Calculated properties

Boltzmann transport at a constant relaxation time (r²SCAN's bands fitted to HSE06's, with spin-orbit coupling) gives Ba2BiI (R-3m) (temperature: 600, bands: hse06, doping: 20) a Seebeck coefficient with 10²⁰ holes per cm³ at 600 K from the bands alone of 203 μV/K, a conductivity mass with 10²⁰ holes per cm³ at 600 K of 1.28 mₑ, a complexity factor with 10²⁰ holes per cm³ at 600 K of 0.8, a peak power factor with holes at 600 K for 10 fs of 15.1 μW/(cm K²), a peak power factor with holes at 600 K for 10 fs along the best axis of 21.0 μW/(cm K²) and a ratio of the best axis's peak power factor with holes at 600 K to the worst axis's at that doping of 6.1. PET-OMAD-S (machine-learned potential) predicts that TaW2Nb (F-43m) has a lowest optical phonon at the zone centre (negative if imaginary) of 145.5 cm⁻¹. DFT-r2SCAN gives SrEuRh4As4 (P4/mmm) a shear modulus of 32 GPa and a Young's modulus of 86 GPa. DFT-PBE gives argutite (germanium dioxide) a volume of 9.8 Å³/atom. Measurements on it find a volume of 9.23 Å³/atom (diffraction). DFT-r2SCAN gives Na2Ag2Sn (P-3m1) a net moment of 0.00 μB/atom. MACE-MPA-0 (machine-learned potential) predicts that the (110) surface plane of CoNi3B2 (Fmm2) (7.3-Å-thick slab) has a surface energy of 2.82 J/m2. GFN1-xTB (tight binding) predicts that alpha-tin (uniaxial strain ∥ [111]: +2%, transverse dimensions constant) has an energy relative to the unstrained cell of 4.268 meV/atom and a uniaxial stress, positive in tension of 1.886 GPa. DFT-PBEsol predicts that ScAlN2 (R3m) (-1.6% [1-100] uniaxial strain) has a bulk modulus of 170 GPa.